Calculated properties

Task: estimate the HISS result for orthorhombic V₂Mg₃O₈ [Cmce, #64].
Answer: calculated widest gap near the Fermi level 5.968 eV and calculated gap between filled and empty levels 5.968 eV
In experiments on it, the optical gap is 3.85 eV (fundamental absorption boundary, optical absorption).

Q: What does DFT-LDA give for a N-on-O substitution in tetragonal LiNaSeO₄ [I4̄, #82] (25% N) (remark: doubtful)?
A: The calculated widest gap near the Fermi level is 2.640 eV.

Q: What does HSE06 hybrid DFT give for a neutral O vacancy (site 9 of 12) in BaPdI4O12 [P1] (36-atom cell)?
A: The calculated widest gap near the Fermi level is 2.964 eV and the calculated gap between filled and empty levels is 2.964 eV.
When undoped BaPdI4O12 (P1) is measured, the band gap is 1.97 eV (UV-vis diffuse reflectance).

Q: What does r2SCAN meta-GGA give for an As-on-Ge substitution in thortveitite-type Sc₂Ge₂O₇ (1 in 8)?
A: The calculated widest gap near the Fermi level is 2.886 eV and the calculated gap between filled and empty levels is 0.825 eV.

Q: What does B1WC give for a Mn-on-Zn substitution in zinc-blende ZnTe (1 in 16)?
A: The calculated widest gap near the Fermi level is 2.111 eV, the calculated gap between filled and empty levels is 2.111 eV, the net spin moment of the cell is 5 μB and the largest spin moment on one atom is 4.343 μB.
Experimentally, undoped ZnTe (cubic, F-43m) has a band gap of 2.26 eV (300 K).

Task: estimate the MS-PBEl result for S substituting for O (4-fold site) in SrAuO2 [C2/m] (1 in 12).
Answer: calculated widest gap near the Fermi level 1.720 eV and calculated gap between filled and empty levels 1.720 eV

Q: What does DFT (PBEsol) give for Pb substituting for In in GdInO3 [P63cm] (1 in 6)?
A: The calculated widest gap near the Fermi level is 0.661 eV and the calculated gap between filled and empty levels is 0.000 eV.

Q: What does r2SCANh give for monoclinic GdP₅ [P2₁/m, #11]?
A: The calculated widest gap near the Fermi level is 0.663 eV, the calculated gap between filled and empty levels is 0.663 eV and the largest spin moment on one atom is 7.085 μB.

Q: What does B1WC give for a K-on-Cs substitution in tetragonal Cs₂SbOF₅ [I4mm, #107] (1 in 8)?
A: The calculated widest gap near the Fermi level is 4.936 eV and the calculated gap between filled and empty levels is 4.936 eV.

Task: estimate the DFT-LDA result for wurtzite CdS [P63mc].
Answer: calculated widest gap near the Fermi level 0.848 eV and calculated gap between filled and empty levels 0.848 eV
In the lab, it shows a band gap of 2.58 eV (at 1.3 K).

Q: What does DFT (PBEsol) give for Li substituting for Hg (site 2 of 2) in MgHgCdTe3 [P3m1] (1 in 6) (remark: doubtful)?
A: The calculated widest gap near the Fermi level is 0.422 eV.

Q: What does HSE06 hybrid DFT give for a neutral Ac interstitial in AcCuTeO6 [P312] (27-atom cell) (remark: doubtful: two programs disagree under PBEsol)?
A: The calculated widest gap near the Fermi level is 3.725 eV, the calculated gap between filled and empty levels is 3.725 eV and the net spin moment of the cell is 3 μB.

Q: What does HSE06 hybrid DFT give for In3Ga5P2Sb6 [Pmm2]?
A: The calculated widest gap near the Fermi level is 0.387 eV and the calculated gap between filled and empty levels is 0.387 eV.

Q: What does r2SCAN+SOC give for a Sn-on-Sb substitution (next to 2 Al, 1 Ga and 1 In) in monoclinic AlGaInSb₃ [Pm, #6] (1 in 12)?
A: The calculated widest gap near the Fermi level is 0.216 eV and the calculated gap between filled and empty levels is 0.000 eV.

Task: estimate the LMBJ result for Ru substituting for Sn in 2H-SnS2 [P-3m1] (1 in 9).
Answer: calculated widest gap near the Fermi level 1.220 eV and calculated gap between filled and empty levels 0.000 eV
Experimentally, undoped SnS2 (P-3m1) has a band gap of 2.2 eV (298 K, direct).